Simulation summary

La6IrS5 (C2/m, #12) was studied in r2SCAN+rVV10, where its hyperbolic window width equals 0.00 eV and its average interband ε₂ between 800 and 2500 nm equals 26. K2Mn2STeSe (Cm) was studied in MACE-MPA-0 (machine-learned potential), where its lowest zone-centre optic mode frequency (negative when imaginary) equals 39.21 1/cm. Within r2SCAN+rVV10, C6H18Cl2N18O4Zn (P3) is found to have an electron effective mass m* of 7.20 m0. tetragonal lutetium digermanate was studied in DFT (r2SCAN), where its Ge–O nearest-neighbor distance equals 1.74 Å and its Lu–O nearest-neighbor distance equals 2.18 Å. Re2Pd3 (R-3m, #166) was studied in DFT (r2SCAN), where its E_f equals 0.12 eV atom⁻¹. Within r2SCAN+rVV10, the (001) surface of CuHg2InSe4 (Cm) (ending in Cu over Se and, on the other side, ending in Hg over Se) is found to have an avg. surface energy γ_s of 0.39 J/m^2 and an average tensile surface stress (τ_11 + τ_22)/2 of -0.1 N/m. a (1 0 0)-oriented Pd5In2Ge surface (Pbam, #55) (11.2 Å thick film) was studied in PET-OMat-S (machine-learned potential), where its surface energy per unit area equals 0.86 J/m^2. Within hybrid DFT (HSE06), Ba2CdSeO6 (Fm-3m) (on the lattice of Ba2MgSeO6) is found to have a calculated E_gap of 2.30 eV. Within DFT (r2SCAN), Zr2Co2Pt (P4/mbm, #127) is found to have an ε_2 at 3 eV excluding the intraband (Drude) term of 17 and an ε_2 at 5 eV excluding the intraband (Drude) term of 9.9. Within M06-SX, ZrPt2S2Te4 (P3m1) (at 0.5 GPa) is found to have a calculated E_gap of 0.00 eV. Within r2SCAN+rVV10, Bi3S4 (C2/m) is found to have an elastic stiffness constant C11 of 54.6 GPa, an elastic stiffness constant C12 of 39.5 GPa, an elastic stiffness constant C13 of 37.5 GPa, an elastic stiffness constant C22 of 64.1 GPa, an elastic stiffness constant C23 of 41.3 GPa and an elastic stiffness constant C33 of 60.7 GPa. Within PET-MAD-S 1.6 (machine-learned potential), CaCu2Si (R-3m, #166) is found to have a lowest zone-centre optic mode frequency (negative when imaginary) of 119.5 1/cm. W2MoTe2Se4 (P-6m2, #187) was studied in r2SCAN+rVV10, where its EFG V_zz (W) equals -19.3 ×10²¹ V/m², its EFG asymmetry parameter η at the W site equals 0.00, its EFG V_zz (Mo) equals -3.42 ×10²¹ V/m², its EFG asymmetry parameter η at the Mo site equals 0.00, its magnitude of e²qQ/h at the Mo site equals 1.82 MHz and its maximum molybdenum nuclear quadrupole resonance (NQR) frequency equals 0.545 MHz. Within r2SCAN+rVV10, SrBiAs (Cmcm, #63) is found to have a free-carrier plasma energy without interband screening of 5.30 eV, a minimum Drude plasma frequency over polarization directions of 1.10 eV, an energy of the lowest plasmon mode of 2.90 eV, a transparency window width above the plasmon energy of 0.00 eV, a plasmonic figure of merit −ε′/ε″ at 633 nm of 1.3 and a percentage of solar radiation absorbed by an opaque slab of 37 %. Within r2SCAN+rVV10, rock-salt NaF (Fm-3m) is found to have a compression modulus of 57 GPa. In experiments on it, the bulk modulus is 46.4 GPa (300 K, Birch equation fit, diamond anvil X-ray diffraction). Within DFT (r2SCAN), Ca3MoO6 (R-3) is found to have a VBM shift per unit temperature at 300 K excluding lattice expansion of 0.45 meV/K, a VBM ZPR (fixed lattice) of 373 meV and a VBM renormalization at 300 K without thermal expansion of 449 meV. Within DFT (r2SCAN), RaAg6Se4 (I4/mmm, #139) is found to have an E_f of -0.50 eV atom⁻¹. Within r2SCAN with HSE06 band edges, a tantalum vacancy defect (Vac_Ta) in tritantalum pentanitride (Cmcm, #63) (4c site (0, 0.2, 0.25)) is found to have a zero-phonon line for hole capture in charge state 0 of 1.39 eV, a reorganisation energy λ for hole capture by a centre of charge 0 of 0.47 eV, an average phonon energy for hole capture in charge state 0 of 121 meV, a classical NMP hole-capture barrier (initial charge state 0) of 0.44 eV, a luminescence band maximum for radiative capture of a hole by the defect with charge 0 of 0.91 eV and a FWHM at 300 K of the luminescence from hole capture by a centre of charge 0 of 0.57 eV. Within hybrid DFT (HSE06), a substitutional molybdenum impurity at the arsenic site (Mo_As) in barium hexafluoroarsenate (P1, #1) (1a site at (0.49, 0.54, 0.26)) is found to have a (+1/0) level relative to the valence band maximum of 3.68 eV, a (+1/0) level's depth below the conduction band minimum of 4.38 eV, a (0/−1) level relative to the valence band maximum of 6.26 eV and a (0/−1) level's depth below the conduction band minimum of 1.80 eV. Within r2SCAN+SOC, Ba2SnTe3 (C2/c, #15) is found to have a S_undoped(900 K) of -934 μV/K. Within r2SCAN with HSE06 band edges, the GaSb(110)–TaSi2 interface (remark: this method failed a lab check: a barrier's change between two contacts on one III–V crystal; this method failed a lab check: a barrier's change between two nitrides or other such compounds on Si or Ge) is found to have an n-type Schottky barrier of 0.23 eV and a p-type Schottky barrier of 0.30 eV. Within r2SCAN+rVV10, Ca5Cd3Br16 (Cm, #8) is found to have an average volume per atom of 31.4 Å3/atom. Within hybrid DFT (HSE06), Sr3WS6 (C2/m) is found to have a calculated E_gap of 1.06 eV. a (3 3 1)-oriented Zr2MoIn surface (Fm-3m, #225) was studied in DFT (r2SCAN), where its surface energy per unit area equals 1.86 J/m^2. Within hybrid DFT (HSE06), NiRhIO6 (P-31c) is found to have a calculated smallest direct band-gap energy E_g,dir of 3.02 eV and a bandgap calculated with spin–orbit coupling (SOC) of 2.62 eV. C5H6N2O4 (C2/c, #15) was studied in r2SCAN+rVV10, where its m_e* (DOS) equals 10 m0, its CB effective density of states at 300 K equals 7.9e+20 per cm³, its spacing of the two lowest CBs equals 0.01 eV, its effective mass of a hole (m*_h) equals 9.1 m0, its hole DOS mass m_dh equals 12 m0 and its effective valence band density of states (300 K) equals 1.1e+21 per cm³. KTb2CuS4 (Cmcm, #63) was studied in DFT (r2SCAN), where its compression modulus equals 58 GPa. Cd3Hg3Se5Te (P3m1, #156) ((10-10)-plane biaxial strain: -1.5%) was studied in N12, where its elastic strain energy equals 2.936 meV/atom and its avg. in-plane stress (+ = tension) equals -0.982 GPa. Within DFT (r2SCAN), Y2PtGa (P21/m) is found to have an ε_2 at 0.5 eV excluding the intraband (Drude) term of 50, an ε_2 at 0.75 eV excluding the intraband (Drude) term of 51, an ε_2 at 1 eV excluding the intraband (Drude) term of 43, an ε_2 at 1.25 eV excluding the intraband (Drude) term of 28, an ε_2 at 1.5 eV excluding the intraband (Drude) term of 19 and an ε_2 at 2 eV excluding the intraband (Drude) term of 15. L10 TiIr (ε_[110] = -0.8%, uniaxial) was studied in DFT-PBEsol, where its average volume per atom equals 14.6 Å3/atom. As measured, unstrained TiIr (P4/mmm) has a volume of 15.21 Å³/atom (diffraction). Within r2SCAN+rVV10, cubic Ni(110) grown on orthorhombic SrGd2O4(001) is found to have a shortest film–substrate distance of 1.92 Å and a dipole-induced potential shift at the interface of 1.05 eV. Ta3O7F (Cmmm, #65) was studied in DFT (r2SCAN), where its average Bader charge of Ta equals 3.08 e, its average Bader charge of O equals -1.22 e and its average Bader charge of F equals -0.73 e.